Simulation summary

Crystal, Space group, System, Theory, Result, experiment
GaBP2, P-4m2, -, DFT (PBEsol), minimum optical phonon frequency ω_min at the Γ point (imaginary modes negative) 161.9 cm-1; orientation-averaged phonon thermal conductivity at room temperature 79.23 W/(m·K); basal-plane (⊥ c) lattice thermal conductivity at room temperature 88.38 W/(m·K); lattice thermal conductivity κ_L along c at room temperature 60.92 W/(m·K); average lattice thermal conductivity of the isotopically pure crystal at room temperature 86.74 W/(m·K), -
Ge1 Ir1 Zr1, "Pnma, No. 62", -, r2SCAN meta-GGA, incompressibility 200 GPa, -
I5 La3, "C2/m, No. 12", -, r²SCAN+rVV10, formation energy from the elements -1.51 eV atom⁻¹, -
Lu2NpSc2Pt5, Cmcm, -, r2SCAN meta-GGA, theoretical energy gap 0.00 eV, -
Ag1 Ru1 Ti1 W1, "P4mm, No. 99", -, DFT (PBEsol), mean atomic volume 15.6 Å^3/atom, -
MgZn2-type CrBe2, -, -, "PBE, from the elastic constants", compressional wave speed in the polycrystal 9.10 km/s; polycrystalline transverse sound velocity 6.24 km/s; Debye temperature (T_D) derived from the elastic tensor 970 K, -
Ag1 Br2 Na1, "P4/mmm, No. 123", -, DFT (PBEsol), mean atomic volume 24.0 Å^3/atom, -
manganese hexafluorozirconate (MnZrF6), "R-3, No. 148", -, r²SCAN+U, theoretical density 3.29 g/cc; energy relative to competing phases 4 meV atom⁻¹, "density = 3.18 g/cm³ (hexagonal, LiSbF6 type, X-ray density)"
TiVFe2, P4/mmm, -1% biaxial strain in the (001) plane, DFT (PBEsol), theoretical energy gap 0.00 eV, -
wurtzite GaN, P63mc, -1% uniaxial strain along [0001], GFN1-xTB (tight binding), mean atomic volume 12.9 Å^3/atom, unstrained GaN (P63mc): volume = 11.52 Å³/atom (diffraction)
titanium(IV) oxide (TiO2), "Imma, No. 74", -, r2SCAN meta-GGA, mean atomic volume 16.7 Å^3/atom, TiO2 (P42/mnm): volume = 10.38 Å³/atom (diffraction)
Co2 Fe1 Ir2, "R3m, No. 160", -, r2SCAN meta-GGA, theoretical density 14.46 g/cc; energy relative to competing phases 127 meV atom⁻¹; cohesive energy of the solid 5.64 eV atom⁻¹; total density of states (TDOS) at E_F 0.73 per eV per atom, -
Fe5 Li2 S8, "P1, No. 1", -, r2SCAN meta-GGA, theoretical density 2.98 g/cc; energy relative to competing phases 17 meV atom⁻¹; cohesive energy of the solid 4.07 eV atom⁻¹, -
calcium zirconium trioxide (CaZrO3), "I4/mcm, No. 140", -, DFT-LDA, mean atomic volume 12.7 Å^3/atom, CaZrO3 (Pm-3m): volume = 12.99 Å³/atom (diffraction)
ScAsO4·H2O, "C2/c, No. 15", -, r²SCAN+rVV10, mean atomic volume 11.1 Å^3/atom, -
Na11Hg2Cd2, Cmm2, -, "r²SCAN, for the best-conducting or the mean polarisation", energy ħω_pl of the lowest plasma resonance (highest-conductivity or mean polarisation) 6.90 eV, -
P2 Ru2 Th1, "P4/nmm, No. 129", -, r2SCAN meta-GGA, theoretical density 9.95 g/cc; energy relative to competing phases 37 meV atom⁻¹; cohesive energy of the solid 6.16 eV atom⁻¹; total density of states (TDOS) at E_F 0.46 per eV per atom, -
Cs4K2Ni2O7, C2/m, -, r2SCAN meta-GGA, maximum atomic magnetic moment μ_max 1.87 Bohr magnetons; saturation magnetization 0.00 T; energy of the lowest non-ferromagnetic order relative to the ferromagnetic state -187.8 meV per magnetic atom, -
B1 In1 P1 Sb1, "P3m1, No. 156", -, DFT (PBE), "near-Fermi-level density of states (DOS, window half-width ≈ 0.2 eV) 0.354 states/eV per atom; avg. Fermi velocity v_F 7.226 10⁵ m/s", -
As2 Ba1 Mg2 O8, "R-3, No. 148", -, r2SCAN meta-GGA, mean atomic volume 13.0 Å^3/atom, -
B1 F6 Rb3, "P-421m, No. 113", -, r2SCAN meta-GGA, magnetic moment 0.00 μB per atom, -
Pb2GeCl6, P21/c, -, r²SCAN+rVV10, formation energy from the elements -1.27 eV atom⁻¹, -
N1 Ta1 V1, "P4/nmm, No. 129", -, PET-OMAD-S (machine-learned potential), Voigt–Reuss–Hill shear modulus 153.9 GPa; VRH-averaged elastic modulus E 387.7 GPa; C11 473.9 GPa; C12 235.3 GPa; C13 140.6 GPa; C33 452.6 GPa, -
BaZnAsH, P4/nmm, -, r2SCAN meta-GGA, theoretical Kane energy at the minimum direct band gap 0.00 eV; theoretical absorption onset relative to the band gap 1.38 eV, -